Computed values

HSE gives SiCl2 (#15) a calculated min. direct gap of 3.59 eV and a calculated fundamental gap including spin–orbit effects of 3.58 eV.
B3LYP gives Ba5Nb4O15 (#164) (based on the r2SCAN crystal structure) a calculated min. direct gap of 4.55 eV. In experiments on it, the smallest direct gap is 3.9 eV (powder, diffuse reflectance).
HSE predicts that Al3H4F5 (C2/c) has a calculated min. direct gap of 6.14 eV.
HSE predicts that AgSbTeSe (#156) has a calculated min. direct gap of 1.20 eV.
HSE gives LaNd2TaO7 (Pnma) (remark: 4f levels left out) a calculated min. direct gap of 5.23 eV.
HSE predicts that AuScS2 (#166) has a calculated min. direct gap of 3.10 eV.
HSE predicts that HgMnO3 (#2) has a calculated min. direct gap of 2.66 eV and a calculated fundamental gap including spin–orbit effects of 2.51 eV.
HSE predicts that PdF4 (#13) has a calculated min. direct gap of 3.31 eV and a calculated fundamental gap including spin–orbit effects of 3.12 eV.
HSE predicts that C14H15BrO4S (#2) has a calculated min. direct gap of 4.56 eV and a calculated fundamental gap including spin–orbit effects of 4.50 eV.
r2SCAN+rVV10 predicts that Pb5S2I6 (C2/m) has a calculated min. direct gap of 2.09 eV and a calculated fundamental gap including spin–orbit effects of 1.58 eV. When Pb5S2I6 (C2/m) is measured, the optical gap is 2.0 eV (approximate value, reflection spectra) and the optical gap is 2.0 eV (single crystal, 298 K, approximate value, reflectance).
HSE gives double perovskite Ca3WO6 a calculated min. direct gap of 4.90 eV and a calculated fundamental gap including spin–orbit effects of 4.64 eV. When it is measured, the band gap is 3.6 eV (powder, diffuse reflectance).
HSE gives GdBO3 (#15) a calculated min. direct gap of 7.01 eV and a calculated fundamental gap including spin–orbit effects of 6.83 eV.
HSE gives Cu2HgTiTe4 (P-42m) a calculated min. direct gap of 1.55 eV.
r²SCAN gives K2Cu(SO4)2·6H2O (#14) a calculated min. direct gap of 1.45 eV.
r2SCANh gives Pb2TmSbO6 (C2/c) (remark: 4f levels left out) a calculated min. direct gap of 3.98 eV and a calculated fundamental gap including spin–orbit effects of 3.75 eV.
HSE predicts that NaTl2InBr6 (R-3) has a calculated min. direct gap of 3.58 eV, a calculated fundamental gap including spin–orbit effects of 3.28 eV and a calculated smallest direct gap including spin–orbit coupling (SOC) of 3.51 eV.
HSE gives Mg2Cd3TeS4 (Cmc21) a calculated min. direct gap of 2.53 eV.
HSE predicts that Ag7CmNbV7O8F32 (#1) has a calculated min. direct gap of 1.04 eV.
r2SCAN+rVV10 gives C18H15ClN4O2 (P-1) a calculated min. direct gap of 1.60 eV.
r2SCAN+rVV10 gives Rb2CdGeI6 (R-3) a calculated min. direct gap of 1.80 eV and a calculated fundamental gap including spin–orbit effects of 1.16 eV.
HSE gives Tl3RhO6 (#148) a calculated min. direct gap of 0.79 eV, a calculated fundamental gap including spin–orbit effects of 0.48 eV and a calculated smallest direct gap including spin–orbit coupling (SOC) of 0.76 eV.
r2SCAN+U gives RbCeBe2Cl8 (#148) a calculated min. direct gap of 2.15 eV.
HSE gives CsNdZnTe3 (Cmcm) (remark: 4f levels left out) a calculated min. direct gap of 2.06 eV, a calculated fundamental gap including spin–orbit effects of 1.78 eV and a calculated smallest direct gap including spin–orbit coupling (SOC) of 1.84 eV.
HSE predicts that HfSeS (#11) has a calculated min. direct gap of 1.61 eV, a calculated fundamental gap including spin–orbit effects of 1.31 eV and a calculated smallest direct gap including spin–orbit coupling (SOC) of 1.49 eV.
HSE gives LiCoPO4 (#9) a calculated min. direct gap of 5.27 eV, a crystal density of 3.15 g cm⁻³ and an E_hull (compound itself excluded from the hull) of -4 meV/atom. Measurements on LiCoPO4 (Pnma) find an optical gap of 4.6 eV (powder, main absorption edge in diffuse reflectance).
HSE predicts that CrCm2O6 (#15) has a calculated min. direct gap of 2.62 eV and a calculated fundamental gap including spin–orbit effects of 2.13 eV.
HSE predicts that RbKPdH2 (#107) has a calculated min. direct gap of 2.03 eV and a calculated fundamental gap including spin–orbit effects of 1.62 eV.
HSE predicts that Ba3SrPa2O9 (#5) has a calculated min. direct gap of 5.28 eV, a calculated fundamental gap including spin–orbit effects of 4.83 eV and a calculated smallest direct gap including spin–orbit coupling (SOC) of 4.92 eV.
HSE predicts that cobalt blue (CoAl2O4) has a calculated min. direct gap of 5.20 eV, a crystal density of 4.43 g cm⁻³ and an E_hull (compound itself excluded from the hull) of -61 meV/atom. When CoAl2O4 (Fd-3m) is measured, the density is 4.5 g/cm³ (spinel, X-ray density). When CoAl2O4 (Fd-3m) is measured, the band gap is 3.9 eV (powder, nanostructure, diffuse reflectance).
r²SCAN gives KPuO(PO4) (#15) a calculated min. direct gap of 0.94 eV and a calculated fundamental gap including spin–orbit effects of 0.80 eV.
HSE predicts that RbFeNbSe3 (#11) has a calculated min. direct gap of 0.74 eV.
HSE gives SrCoPuO6 (#163) a calculated min. direct gap of 2.57 eV.